Simulation summary

Experiment gives BP (F-43m) a smallest direct gap of 4.25 eV (film, photo- and electroreflectance). At the DFT-HSE06 level, zinc-blende boron phosphide (F-43m) (ε_[001] = -0.8%, uniaxial) shows a theoretical smallest direct gap of 4.260 eV, an energy relative to the unstrained cell of 0.783 meV/atom and a uniaxial stress, positive in tension of -2.706 GPa.

At the GFN1-xTB (tight binding) level, germanium carbide (GeC) (R-3m) shows a theoretical smallest direct gap of 1.331 eV.